Computed values

We ran r2SCAN on monoclinic Li<sub>2</sub>SO<sub>4</sub> (remark: without LO-TO splitting) and found that its top optical phonon is 1203 cm-1. When Li2SO4 (P21/c) is measured, the highest zone-centre phonon is 1194 cm⁻¹ (Raman). When InTe-II (+3% shear, axes [001] and [110]) is calculated with HSE06 (remark: without LO-TO splitting), the top optical phonon is 81 cm-1.